Computed values

Within r2SCAN+rVV10, CrTe3 (P21/c) is found to have an exfoliation energy of 19.9 meV/Å².

O3-NaScO2 (R-3m, No. 166) (600 K) was studied in r²SCAN, where its frequency below which heat is carried in 100 nm grains (50%) equals 163 cm-1 and its frequency below which heat is carried in 100 nm grains (90%) equals 381 cm-1.

TaNb2Cr2Mo (Cmmm, No. 65) was studied in GGA-PBEsol, where its elastic Debye temperature equals 373.8 K.

Within r²SCAN, SrPtO3 (P63mc) is found to have an energy above hull of 67 meV/atom, a cohesive energy of 4.85 eV/atom, a density of 7.57 g/cm³ and a formation energy with spin-orbit coupling of -1.669 eV/atom.

Within the Boltzmann equation for a metal (on r2SCAN's electron-phonon coupling, with PBEsol's spin-orbit correction), PdTeSe (P3m1, No. 156) is found to have a mean free path of electrons at 300 K in r2SCAN, with any correction for spin-orbit coupling of 6.4 nm, a phonon-limited resistivity at 300 K in r2SCAN, with any correction for spin-orbit coupling of 27.76 μΩ cm, a resistivity at 300 K of a square wire 8 nm wide in r2SCAN, with any correction for spin-orbit coupling of 45.2 μΩ cm, a Drude lifetime of the electrons at 300 K in r2SCAN, with any correction for spin-orbit coupling of 8.5 fs, a ratio of the highest to the lowest resistivity by direction of 1.20 and a phonon-limited resistivity at 300 K along the best direction of 26.21 μΩ cm.

Within r2SCAN+rVV10, Nd3Au3Sb4 (I-43d, No. 220) is found to have an electron effective mass of 0.28 m_e.

The (110) face of Ti3VC3 (Cmcm, No. 63) (terminated by half a plane of TiC over TiC) was studied in r²SCAN, where its work function equals 3.58 eV.

Within HSE, Sr5Fe3W2O15 (I4/m, No. 87) is found to have a theoretical band gap of 0.00 eV.

SnTeSe4 (P2/m, No. 10) was studied in r2SCAN + SOC (remark: The undoped crystal's own electrons and holes change the coefficient by 10 μV/K or more up to 10²⁰ per cm³ at 300 K, up to 10²⁰ at 600 K and up to 10²¹ at 900 K, and the second set's often at heavier doping and lower temperature too. Those values hang on the overlap, and on giving electrons and holes the same relaxation time. r2SCAN can close a real gap. HSE06 gives these bands a gap of 0.22 eV), where its undoped Seebeck coefficient (300 K) equals 51 μV/K, its undoped Seebeck coefficient (600 K) equals 52 μV/K and its undoped Seebeck coefficient (900 K) equals 39 μV/K.

Within r2SCAN+U (on a learned potential's structures, which DFT didn't relax again where its forces were small, with any size correction from that potential's own relaxations), La2Cu2O5 (Pbam, No. 55) (ion: O, by: vacancy, directions: 1) (remark: here with no correction for the supercell's size) is found to have a migration barrier for O by vacancies along the easiest path of 0.67 eV.

Within r²SCAN, CaMgPt (P-62m, No. 189) is found to have a field gradient Vzz (Ca) of -1.18 ×10²¹ V/m², a field gradient's asymmetry (Ca) of 0.17, a quadrupole coupling size (Ca) of 1.17 MHz, a highest NQR line (Ca) of 0.249 MHz, a field gradient Vzz (Mg) of -0.72 ×10²¹ V/m² and a field gradient's asymmetry (Mg) of 0.55.

4H-Ag (P63/mmc) (+2% uniaxial strain along [11-20], other dimensions held) was studied in MACE-MPA-0 (machine-learned potential), where its energy relative to the unstrained cell equals 2.426 meV/atom and its uniaxial stress, positive in tension equals 2.049 GPa.

Sc3O (P-3m1, No. 164) was studied in r²SCAN, where its volume equals 18.9 Å³/atom.

Within r²SCAN, HgCd2 (I4/mmm) is found to have a shear modulus of 12 GPa and a Young's modulus of 33 GPa.

Within r²SCAN, Ba2MgRh2 (Immm, No. 71) is found to have a quadrupole coupling size (Mg) of 13.4 MHz, a highest NQR line (Mg) of 3.70 MHz, a field gradient Vzz (Rh) of -9.08 ×10²¹ V/m² and a field gradient's asymmetry (Rh) of 0.07.

Within r2SCAN+SOC, a neutral Y vacancy (next to 3 Sb and 3 Te) in Y8SnSb3Te4 (R-3m) (32-atom cell) is found to have a density of states within about 0.4 eV of the Fermi level of 0.242 states/eV per atom.

Ca3MoO6 (R-3) was studied in r²SCAN, where its static dielectric constant equals 15.7.

LaSc2RhZn2 (I4mm, No. 107) was studied in HISS+SOC, where its density of states within about 0.4 eV of the Fermi level equals 0.538 states/eV per atom.

NaTiVF6 (C2/c) was studied in r2SCAN+U, where its site moments (Ti) equals -0.72 μB and its site moments (V) equals 2.26 μB.

Within N12, rock-salt tin(II) telluride (Fm-3m, No. 225) is found to have a volume of 31.4 Å³/atom. Measurements on it find a volume of 31.55 Å³/atom (diffraction).

Zr3PdIn4 (P4/mmm, No. 123) was studied in r²SCAN, where its states at the Fermi level per eV per atom of its element (Zr 4d) equals 0.82, its states at the Fermi level per eV per atom of its element (Pd 4d) equals 0.15, its states at the Fermi level per eV per atom of its element (In 5s) equals 0.022 and its states at the Fermi level per eV per atom of its element (In 5p) equals 0.17.

Within r2SCAN+SOC, a neutral Ge-on-Si antisite (Ge_Si) in Zr2Cu2GeSiP2 (P-4m2, No. 115) (32-atom cell, chemical potentials of the pure elements) (remark: doubtful: it includes the strain energy of another functional's geometry) is found to have a formation energy of 0.10 eV.

Within r²SCAN, CrNi2B4 (Immm, No. 71) is found to have a quadrupole coupling size (Ni) of 16.3 MHz and a highest NQR line (Ni) of 8.42 MHz.

Within r2SCAN+rVV10, amorphous C9H19N25Si47 (mass density 2.020 g cm⁻³) (remark: a learned potential made the glass) is found to have a pressure of -2.8 GPa.